DFT results

V3Mn4Ge [R-3m]; r2SCAN meta-GGA (remark: doubtful); net magnetization: 0.64 μB per atom
O'3-NaNiO2 [C2/m]; r2SCAN meta-GGA (remark: the magnetic order is undecided); net magnetization: 0.25 μB per atom
ScFe5Ga7 [Imm2]; r2SCAN meta-GGA; net magnetization: 0.87 μB per atom
antiperovskite Yb3SnO [No. 221]; r2SCAN+rVV10; net magnetization: 0.00 μB per atom
RuOCl2 [No. 71]; r2SCAN+rVV10; net magnetization: 0.00 μB per atom
Zr9Re4P [No. 194]; r2SCAN meta-GGA; net magnetization: 0.00 μB per atom
WCo3Al2 [No. 123]; r2SCAN meta-GGA; net magnetization: 0.00 μB per atom
D022 TaGa3; r2SCAN meta-GGA; net magnetization: 0.00 μB per atom
MoCoPt6 [No. 12]; r2SCAN meta-GGA; net magnetization: 0.29 μB per atom
NiTiO3 [P1]; r2SCAN+U; net magnetization: 0.07 μB per atom [measured: NiTiO3 (R-3): saturation moment per atom 0.446 μB (in a saturating field, 1.5 K, pulsed-field magnetisation)]
LaIr2Zn4 [No. 136]; r2SCAN meta-GGA; net magnetization: 0.00 μB per atom
FeAu3 [Pmmn], on the lattice of TaAu3; HSE06 hybrid DFT; net magnetization: 0.89 μB per atom [measured: unstrained FeAu3 (alloy, Fm-3m): saturation moment per atom 0.725 μB]